Se₂V [R3̄m]
functional: r²SCAN+rVV10
reflectance (λ = 450 nm): 30 %
reflectance (λ = 550 nm): 41 %
reflectance (λ = 633 nm): 49 %
reflectance (λ = 650 nm): 50 %

SeZr₃ [P4₂/n]
functional: r²SCAN+D4
ρ: 7.14 g/cm³
energy above the convex hull of competing phases: 5 meV/atom
D(E_F): 0.65 per eV per atom

As₄TeY₅ [C2/m]
functional: r²SCAN+rVV10
occupied Te 5s band center relative to the Fermi level: -12.50 eV
electron occupation of the 5p subshell per tellurium atom: 4.5
occupied Te 5p band center relative to the Fermi level: -4.10 eV

CuLa₃Se₇Si [P6₃], missing La atom (VLa)
functional: r²SCAN+rVV10 with HSE06 band edges
remark: further charges may be stable
photoluminescence linewidth at 300 K for recombination of a conduction-band electron with the defect in charge state -2: 0.29 eV

Ag₃Hg₂ [C2/m]
functional: HSE12s
frequency of the lowest Γ-point optical mode (negative values denote imaginary frequencies): 59.53 cm-1

F₃Rh [R3̄c], T/K = 600
functional: r2SCAN
median phonon MFP for thermal transport: 28 nm
median phonon group velocity (heat-carrying modes): 3.6 km s⁻¹
median phonon scattering time for heat-carrying modes: 6.9 ps

AgAuSn₄ [R3̄m]
functional: r2SCAN
ρ: 8.511 g/cm³
mean nearest-neighbour distance: 2.907 Å

BMgRh₃ [Amm2], neutral missing Mg atom (VMg), 30-site supercell
functional: r2SCAN
largest displacement of a host atom: 0.397 Å

CaO₆P₂ [Cc], S-for-O substitution (SO), Wyckoff position 4a (0.32, 0.4, 0.37)
functional: HSE06
transition level ε(2+/0) measured from the VBM: 1.47 eV
transition level ε(2+/0) measured down from the CBM: 6.23 eV

MoSe₂ [P6̄m2], carriers: electrons
functional: PBEsol, with HSE06's band energies
mobility of electrons along the most favourable axis, calculated with full matrix elements: 290 cm2/V·s
μ_n in the basal plane of a hexagonal, trigonal or tetragonal structure: 230 cm2/V·s
μ_e ∥ c in a uniaxial crystal: 290 cm2/V·s
electron weighted mobility μ_w: 460 cm2/V·s
electron momentum scattering time: 88 fs
magnitude of the thermoelectric power α for electron doping of 10¹⁸ cm⁻³ within that model: 460 uV/K

CaCuO₇P₂ [P1̄]
functional: HSE06
calculated minimum direct energy gap: 4.19 eV

Cl₆Cs₂NaYb [Fm3̄m]
functional: SOGGA11-X
remark: 4f levels left out
calculated E_gap: 8.4 eV
measured: Cl6Cs2NaYb (Fm-3m): optical gap = 4.12 eV (nanostructure, UV-vis absorption)

Na5SrNbP4 [Cc]
functional: HSE06
calculated minimum direct energy gap: 2.10 eV
calculated band gap including spin-orbit coupling: 1.91 eV

AcBaN₄Tc [P2₁/m]
functional: r2SCAN
electron occupation of the 4d subshell per technetium atom: 4.7
occupied Tc 4d band center relative to the valence band maximum: -3.87 eV
electron occupation of the 2p subshell per nitrogen atom: 4.0
occupied N 2p band center relative to the valence band maximum: -1.77 eV

Ag(111)/TiO₂(101) (anatase structure) stack
functional: r²SCAN+rVV10
remark: this method failed a lab check: a work of adhesion's change between two substrates
work of separation: 0.660 J/m2
work of adhesion (capped at twice the metal surface energy): 0.657 J/m2
contact angle θ: 118 °

AuCuSSe₃ [P2₁/m]
functional: r2SCAN
energy above the convex hull: 39 meV/atom
cohesive energy per atom: 3.08 eV atom⁻¹
ρ: 6.69 g/cm³
formation energy with SOC: -0.106 eV atom⁻¹

AuCu₂In [Pmmn]
functional: r2SCAN
formation enthalpy: -0.1 eV atom⁻¹

YMoO3 [Pnma], start: r²SCAN
functional: DFT (r²SCAN)
band gap of the r2SCAN starting point for G0W0: 1.69 eV

MgNi7Ti4O16 [R-3m]
functional: HSE06
formation enthalpy: -2.3 eV atom⁻¹

C₁₄H₁₄F₂N₂NiO₁₀S₂ [P1̄]
functional: r²SCAN+rVV10
rigidity modulus: 7.1 GPa
Young's modulus of elasticity: 18.9 GPa
Poisson's coefficient ν: 0.32
ρ: 2.04 g/cm³
bulk modulus −V(∂P/∂V): 15.8 GPa
universal anisotropy index A^U: 3.4

Fe₄MgRh₅ [P4/mmm]
functional: r2SCAN
shortest Fe–Rh bond length: 2.54 Å
shortest Mg–Rh bond length: 2.71 Å

Co₃Ti₄ [R3̄]
functional: r2SCAN
avg. Bader vol. (Ti): 10.9 Å3
avg. Bader vol. (Co): 17.9 Å3

AlSi₃W₂ [P4mm]
functional: HSE03
average DOS within approximately ±0.2 eV of the Fermi level: 0.294 states/eV per atom

AuNTi₂ [P6₃/mmc]
functional: r2SCAN
mean net atomic charge of Ti from Bader analysis: 1.56 e
mean net atomic charge of Au from Bader analysis: -1.20 e
mean net atomic charge of N from Bader analysis: -1.92 e